Calculated properties

| crystal | space group | case | theory | remark | result | measured |
|---|---|---|---|---|---|---|
| Al1 Cd1 F6 Na1 | Pnma | - | r2SCAN | - | upper limit of the phonon spectrum 712 1/cm; maximum ω_LO(Γ) 712 1/cm; arithmetic mean of the phonon frequencies 294 1/cm; T_D derived from the average phonon frequency 564 K; largest frequency gap in the phonon band structure 32 1/cm; zero-point energy 54.7 meV/atom | - |
| La1 Ni10 Sr1 | Pmmm | - | r2SCAN | - | strontium electric field gradient (V_zz) 5.03 ×10²¹ V/m²; asymmetry parameter η of the Sr EFG tensor 0.03; absolute value of eQV_zz/h at the strontium nucleus 37.1 MHz; maximum strontium nuclear quadrupole resonance (NQR) frequency 6.18 MHz; lanthanum electric field gradient (V_zz) 6.53 ×10²¹ V/m²; asymmetry parameter η of the La EFG tensor 0.12 | - |
| Ir1 V3 | Fm3̄m | (110) slab, film 8.4 angstroms in thickness | r2SCAN+rVV10 | - | DOS within ~0.2 eV of E_F 0.844 states/eV per atom | - |
| Sr-celsian (SrAl₂Si₂O₈) | C2/c | - | r2SCAN | - | formation energy relative to the convex hull 9 meV/atom; cohesion energy 6.42 eV/atom; density ρ 3.07 g/cc | density 3.08 g/cm³ (monocelsian) |
| Te2 W1 | C2/m | - | r2SCAN+rVV10 | - | theoretical bandgap energy 0.00 eV | Te2 W1 (6-layer polytype, Pmn21): band gap 0.03 eV (film, doped, 2 layers, 10 K, ARPES) |
| As4 Au1 La2 Pt3 | P4̄m2 | - | r2SCAN | - | mean Bader basin volume V_Bader of La 21.5 Å^3; mean Bader basin volume V_Bader of Pt 21.8 Å^3; mean Bader basin volume V_Bader of Au 21.3 Å^3; mean Bader basin volume V_Bader of As 18.1 Å^3 | - |
| Hf3Cu | Pm-3n | - | r2SCAN | - | Hf 5d contribution to N(E_F) in states per eV per Hf atom 1.17; Cu 3d contribution to N(E_F) in states per eV per Cu atom 0.12 | - |
| RbNbB2O6 | Pmn21 | - | r2SCAN | - | electron effective mass along [010] 0.79 m0; electron m* (∥ c) 1.4 m0; electron effective mass along a 2.2 m0 | - |
| 3R-InSe | - | - | r2SCAN+rVV10 | - | formation energy relative to the convex hull 0.0 meV/atom; cohesion energy 3.33 eV/atom; density ρ 5.47 g/cc | density 5.53 g/cm³ (rhombohedral) |
| 4H hexagonal Ag | - | - | GFN1-xTB (tight binding) | - | lowest zone-center optical phonon frequency (negative if imaginary) 46.17 1/cm | - |
| Al3 Cu1 La3 | C2/m | - | r2SCAN | - | electronic DOS at the Fermi energy 0.65 per eV per atom | - |
| NiTe₂ (0001)/WS₂ (0001) | - | - | r2SCAN+rVV10 | this method failed a lab check: work of separation | W_sep 0.32 J/m² | - |
| K6PbO5 | I4mm | - | r2SCAN | - | minimum Pb–O interatomic distance 2.12 Å; minimum K–O interatomic distance 2.53 Å | - |
| Ag2InGaSe4 | I-4 | - | r2SCAN+rVV10 | - | density ρ 5.71 g/cc; energy above the lowest-energy combination of other phases 1 meV/atom; cohesion energy 3.36 eV/atom | - |
| Rh1 S2 Se1 Y4 | P2/m | - | r2SCAN | - | Y 4d contribution to N(E_F) in states per eV per Y atom 0.92; Rh 4d contribution to N(E_F) in states per eV per Rh atom 0.34; Se 4p contribution to N(E_F) in states per eV per Se atom 0.078; S 3p contribution to N(E_F) in states per eV per S atom 0.064 | - |
| TiO2 | C2/m | - | r2SCAN | - | formation energy from the elements -3.29 eV/atom | TiO2 (rutile, P42/mnm): formation enthalpy -944 kJ/mol (298 K) |
| Cs1 I1 O8 Se2 | C2/m | - | r2SCAN shifted to the HSE06 gap | - | absorption threshold for vertical transitions at α = 1 μm⁻¹ 3.75 eV; theoretical onset energy in excess of the band gap E_g 0.20 eV; absorption threshold for vertical transitions at α = 10 μm⁻¹ 4.78 eV; optical absorption coefficient for vertical transitions at a wavelength of 589 nm 0.00 per μm; photovoltaic efficiency limit of a 0.5 μm film from direct optical transitions 0.3 % | - |
| Ir2 Nb5 Ti1 | P4̄m2 | - | r2SCAN | metallic, and in good metals electrons carry most of the heat | carrier thermal conductivity at 300 K according to the Wiedemann–Franz law 32 W/(m K); bulk modulus divided by modulus of rigidity 2.14; longitudinal wave velocity 5.77 km/s; transverse speed of sound 3.10 km/s; average acoustic velocity 3.46 km/s; Debye temperature (Θ_D) 402 K; κ_ph,min 1.0 W/(m K) | - |
| Au1 N3 Sc4 | P6₃/mmc | - | r2SCAN | - | interband contribution to ε_2 at 0.5 eV 25; interband contribution to ε_2 at 0.75 eV 23; interband contribution to ε_2 at 1 eV 23; interband contribution to ε_2 at 1.25 eV 21; interband contribution to ε_2 at 1.5 eV 13; interband contribution to ε_2 at 2 eV 5.3 | - |
| wöhlerite (Na₂Ca₄ZrNbSi₄O₁₇F) | - | - | r2SCAN | - | mean net atomic charge of F from Bader analysis -0.86 e | - |
| Ge1 Si1 Sn1 | P3̄m1 | shear strain of +3.6% between the [112̄0] and [11̄00] directions | r2SCAN | - | lowest zone-center optical phonon frequency (negative if imaginary) 43.50 1/cm | - |
| Nb₃Os/3C-SiC (110) interface | - | - | r2SCAN with HSE06 band edges | this method failed its lab check | Schottky barrier height for electrons 0.32 eV; Schottky barrier height for holes 1.90 eV | - |
| Ac1 Ba1 P2 Pd2 | P3̄m1 | - | r2SCAN | - | centre of gravity of the occupied Pd 4d states with respect to the Fermi energy -3.07 eV; 3p-projected electron count per P site in the occupied bands 4.0; centre of gravity of the occupied P 3p states with respect to the Fermi energy -2.73 eV | - |
| Hf2 Zn3 Zr1 | P4/mmm | - | r2SCAN | - | mean Bader basin volume V_Bader of Hf 16.7 Å^3; mean Bader basin volume V_Bader of Zr 16.8 Å^3; mean Bader basin volume V_Bader of Zn 19.0 Å^3 | - |